Computed values

an estimate of Ce³⁺'s light (r2SCAN+U ΔSCF and a learned potential's force constants) gives La3Si6N11 (P4bm) (site: La1) an estimated Ce³⁺ Stokes shift of 0.39 eV and an estimated bandwidth of each component of the Ce³⁺ emission doublet at 300 K of 265 meV. an estimate of Ce³⁺'s light (PBEsol ΔSCF and a learned potential's force constants) predicts that Sr2CaAl2N4 (C2/c) has an estimated Ce³⁺ Stokes shift of 0.29 eV and an estimated bandwidth of each component of the Ce³⁺ emission doublet at 300 K of 222 meV.